Calculated properties

Within r2SCAN, TeO2 (C2) is found to have a B/G ratio of 1.92, a longitudinal elastic wave velocity (vl) of 2.98 km s⁻¹, a S-wave velocity VS of 1.65 km s⁻¹, a mean acoustic wave velocity of 1.84 km s⁻¹, a Debye temperature of 218 K and a minimum lattice thermal conductivity κ_min of 0.55 W/m·K. In experiments on TeO2 (P43212), the mean speed of sound is 1.907 km/s (single crystal, 303 K) and the Debye temperature is 231.9 K (single crystal, 303 K, from elastic constants, resonant ultrasound elastic constants). In experiments on TeO2 (paratellurite, P41212), the transverse speed of sound is 616 m/s, or 0.616 km/s (single crystal, slow shear mode, minimum over propagation directions). In experiments on TeO2 (tetragonal, P41212), the longitudinal speed of sound is 3.512 km/s (298 K, Hill average from single-crystal constants, ultrasonic pulse).

AlPS4 (P21/c) was studied in r2SCAN+rVV10, where its B/G ratio equals 1.86, its longitudinal elastic wave velocity (vl) equals 3.59 km s⁻¹, its S-wave velocity VS equals 2.01 km s⁻¹, its mean acoustic wave velocity equals 2.23 km s⁻¹, its Debye temperature equals 234 K and its minimum lattice thermal conductivity κ_min equals 0.52 W/m·K.